We ran GGA-PBE on CaPd3O4 (Pm-3n) and found that its computed band gap is 0.0 eV. In experiments on CaPd3O4 (Pm-3n), the band gap is 0.12 eV (NaPt3O4-type, optical spectroscopy).
When CaY2Te4 (P2/m) is calculated with HSE06, the computed band gap is 1.2 eV.
We ran GGA-PBE on AmB6 (Pm-3m) and found that its computed band gap is 0.0 eV.
When Ba2Bi2O5 (P21/m) is calculated with HSE06, the computed band gap is 3.3 eV.